Simulation summary

## Na2Zn (I4/mcm)
r²SCAN results
average volume per atom: 26.1 Å^3/atom

## GdMgPb (I4/mmm, #139)
r²SCAN results
average volume per atom: 26.9 Å^3/atom

## α-H2Mg
r²SCAN results
average volume per atom: 10.0 Å^3/atom
experimental value: volume = 10.27 Å³/atom (diffraction)

## MoNTa (P4/nmm, #129)
GGA-PBEsol results
average volume per atom: 12.2 Å^3/atom
experimental value: volume = 12.34 Å³/atom (diffraction)

## Br3OTa (Immm, #71)
HSE06+D3 results
average volume per atom: 26.4 Å^3/atom

## ordered Ge0.5Si1.5MoN4 (Pm, #6)
r²SCAN results
average volume per atom: 10.8 Å^3/atom

## AuSn3 (Pm-3m, #221)
GGA-PBEsol results
average volume per atom: 23.7 Å^3/atom

## BaNiO2 (Fdd2, #43)
r²SCAN+U results
average volume per atom: 15.4 Å^3/atom
experimental value: BaNiO2 (Cmcm): volume = 15.66 Å³/atom (diffraction)

## TiNbC2 (P4/mmm), 1 + 1 superlattice
PET-OMat-S (machine-learned potential) results
average volume per atom: 10.9 Å^3/atom

## MgS2Yb (R-3m, #166)
r²SCAN results
average volume per atom: 19.8 Å^3/atom

## zincblende AlAs
SCAN results
average volume per atom: 22.8 Å^3/atom
experimental value: volume = 22.67 Å³/atom (diffraction)

## B2 IrSc
DFT-LDA results
average volume per atom: 15.8 Å^3/atom
experimental value: volume = 16.48 Å³/atom (diffraction)

## Ba2CsF11Fe2 (I4/mmm, #139)
r²SCAN+U results
average volume per atom: 17.4 Å^3/atom

## Au4Li2Y (I4/mmm, #139)
GGA-PBE results
average volume per atom: 18.6 Å^3/atom

## BeInGaTe4 (I-4)
r²SCAN+rVV10 results
average volume per atom: 30.0 Å^3/atom

## CuZn (I41/amd, #141)
r²SCAN results
average volume per atom: 12.5 Å^3/atom
experimental value: CuZn (Pm-3m): volume = 12.77 Å³/atom (diffraction)